## NbS2Cl2 (C2/m, 20 atoms per cell, diffraction)
Experimental results
volume of the conventional unit cell: 434.9 Å³, or 21.75 Å³ per atom

## InSe (beta polytype, hexagonal, P63/mmc, Z = 4, single crystal, X-ray diffraction)
Experimental results
volume of the conventional unit cell: 231.4 Å³, or 28.93 Å³ per atom

## ThSO (P4/nmm, Z = 2)
Experimental results
volume of the conventional unit cell: 105.2 Å³, or 17.53 Å³ per atom

## Ba3YbRu2O9 (P63/mmc, Z = 2, diffraction)
Experimental results
volume of the conventional unit cell: 429.4 Å³, or 14.31 Å³ per atom

## C8H8BrNO4S (P-1, Z = 2, 296 K, diffraction)
Experimental results
volume of the conventional unit cell: 515.2 Å³, or 11.20 Å³ per atom

## CrGa4 (PtHg4 type, Im-3m, 10 atoms per cell)
Experimental results
volume of the conventional unit cell: 179.4 Å³, or 17.94 Å³ per atom

## RuO2 (tetragonal, P42/mnm, Z = 2)
Experimental results
volume of the conventional unit cell: 63.26 Å³, or 10.54 Å³ per atom

## GeH12N4F8 (Pccn, 100 atoms per cell, 293 K, diffraction)
Experimental results
volume of the conventional unit cell: 803.8 Å³, or 8.04 Å³ per atom

## YCd4B3O10 (Cm, 36 atoms per cell, 293 K, diffraction)
Experimental results
volume of the conventional unit cell: 429.7 Å³, or 11.94 Å³ per atom

## CsScSe2O6 (Pnma, Z = 4, 298 K, diffraction)
Experimental results
volume of the conventional unit cell: 684.9 Å³, or 17.12 Å³ per atom

## K4Mn3F12 (I41/amd, 76 atoms per cell, diffraction)
Experimental results
volume of the conventional unit cell: 1138 Å³, or 14.97 Å³ per atom

## UBCO5 (Pnma, 32 atoms per cell, 100 K, diffraction)
Experimental results
volume of the conventional unit cell: 597 Å³, or 18.66 Å³ per atom

## Na3SbSe4 (I-43m, Z = 2, powder XRD)
Experimental results
volume of the conventional unit cell: 418.6 Å³, or 26.16 Å³ per atom

## Ba7Nb4MoO20 (7H polytype, P-3m1, Z = 1, powder, 298 K, X-ray diffraction)
Experimental results
volume of the conventional unit cell: 492.7 Å³, or 15.40 Å³ per atom

## C2H4ON5 (P-1, 48 atoms per cell, 296 K, diffraction)
Experimental results
volume of the conventional unit cell: 451.5 Å³, or 9.41 Å³ per atom

## LiTaO3 (R3c, hexagonal axes, Z = 6, synchrotron powder X-ray diffraction)
Experimental results
volume of the conventional unit cell: 316.5 Å³, or 10.55 Å³ per atom